| Formula | Space group | System | Functional | Surface ionisation energy [eV] | measured |
|---|---|---|---|---|---|
| alpha-GeSe | Pnma | sheet, 2 layers | LDA | 4.43 | GeSe (orthorhombic layered, Pnma): surface ionisation energy 5.48 eV (XPS) |
| PbCdSSe(112̄0) slab | R3m | 4.1 Å thick | HSE06@PBE | 5.70 | - |
| GaInAsBi(112̄0) slab | P3m1 | 4.3 Å thick | PBEsol | 4.85 | - |
| ordered Ge₀.₅SiSn₀.₅C(112̄0) slab | P3m1 | 7.1 Å thick | r2SCAN+D3(BJ)-ATM | 4.55 | - |
| cotunnite-type barium hydride(100) slab | - | 13.3 Å thick | HSE06@PBE | 5.45 | - |
| Al₄GeO₈(001) slab | C2/m | 7.6 Å thick | r2SCAN | 6.92 | - |
| Nb₂SeS₃Br₄ | Cm | two-dimensional structure, thickness of 3 layers | PBE+D3(BJ) | 5.41 | - |
| VOF₃ (vanadium oxytrifluoride) | Cc | (010) facet | r2SCAN+rVV10 | 10.27 | - |
| RbF (rubidium fluoride) | Fm3̄m | (001) facet, 16.4 Å thick | HSE06@PBE | 7.43 | - |
| HfSiO₄ (hafnium silicate) | Cmmm | (010) facet, 13.0 Å thick | LDA | 7.53 | - |
| CuInTe₂ (copper indium telluride) | P4̄m2 | two-dimensional structure, thickness of 5 layers | r2SCAN+D3(BJ) | 4.51 | - |
| ceria (CeO₂) | - | (111) facet, 6.2 Å thick | HSE06 | 7.09 | CeO2 (Fm-3m): surface ionisation energy 7.55 eV (film, (111) face, photoelectron spectroscopy) |